GGA-PBEsol gives Pd<sub>4</sub>AuIn (C2/m) a calculated band gap of 0.0 eV.
HSE gives NiRh<sub>2</sub>Zn (I-4m2) a calculated band gap of 0.0 eV.
r²SCAN predicts that Ba4PtTi3O12 (P3m1) has a calculated band gap of 1.4 eV.
HSE gives Fr<sub>2</sub>NiH<sub>4</sub> (I4/mmm) (at the lattice parameters of Fr<sub>2</sub>PtH<sub>4</sub>) a calculated band gap of 2.4 eV.
HSE gives RaCuSF (P4/nmm) a calculated band gap of 2.6 eV.
PBEsol+DMFT predicts that TaCoNiGa (P4/nmm) has a calculated band gap of 0.0 eV.
HSE gives a statistically disordered mixed crystal of Sr<sub>0.5</sub>Ba<sub>0.5</sub>Cu<sub>2</sub>O<sub>2</sub> (I4<sub>1</sub>/amd) a calculated band gap of 2.8 eV.
GGA-PBEsol gives SrGaB<sub>2</sub>O<sub>6</sub> (R-3) (under biaxial strain of -1% in the (0001) plane) a calculated band gap of 0.0 eV.
HISS+SOC gives Bi<sub>2</sub>OS<sub>2</sub> (Ibam) (strained +4.5% in shear between [100] and [001]) a calculated band gap of 1.8 eV. In experiments on unstrained Bi2OS2 (tetragonal layered, CeOBiS2 type, P4/nmm), the band gap is 0.99 eV (powder, diffuse reflectance).
r²SCAN gives AgZrO<sub>3</sub> (Pc) a calculated band gap of 0.0 eV.
GGA-PBEsol predicts that ScGaN<sub>2</sub> (R-3m) (under uniaxial strain of +1% in the [0001] direction) has a calculated band gap of 1.3 eV.
r2SCAN+rVV10 gives RhS2Br12 (R-3m) a calculated band gap of 0.0 eV.
r²SCAN predicts that anatase HfO<sub>2</sub> (NSP calculation) has a calculated band gap of 5.0 eV. Experiment gives HfO2 (phase not stated) a band gap of 5.8 eV (approximate).
HSE gives LaGeN2F (Cmcm) (-1.6% uniaxial strain along [100]) a calculated band gap of 2.6 eV.
DFT-LDA predicts that KSrCO<sub>3</sub>F (P-6m2) (under biaxial strain of -2% in the (0001) plane) has a calculated band gap of 4.3 eV. As measured, unstrained KSrCO3F (P-6m2) has an optical gap of 6.36 eV (single crystal, UV transmission cut-off wavelength).
r2SCAN+SOC predicts that half-Heusler TiIrAs (F-43m) has a calculated band gap of 1.0 eV.
HSE06+D3 predicts that β-InSe (under uniaxial strain of +1% in the [11-20] direction) has a calculated band gap of 1.2 eV. When unstrained InSe (P63/mmc) is measured, the band gap is 1.27 eV (300 K, optical absorption).
HSE predicts that RhNbO<sub>4</sub> (Cmmm) has a calculated band gap of 0.8 eV.
HSE12+SOC predicts that In<sub>8</sub>PAs<sub>5</sub>Sb<sub>2</sub> (R3m) has a calculated band gap of 0.0 eV.
HSE gives C2H8ONI (P-1) a calculated band gap of 5.3 eV.
GGA-PBEsol gives Ba2UP2O10 (C2/m) a calculated band gap of 2.3 eV.
HSE predicts that beta-Sb<sub>2</sub>Te<sub>3</sub> (C2/m) has a calculated band gap of 0.0 eV. Measurements on Sb2Te3 (phase not stated) find a band gap of 0.3 eV (approximate value, p-type).
r2SCAN+rVV10 gives LuPo (Fm-3m) a calculated band gap of 0.0 eV.
r²SCAN predicts that Ti<sub>2</sub>IrPtNi<sub>2</sub>Tl<sub>2</sub> (P-4m2) has a calculated band gap of 0.0 eV.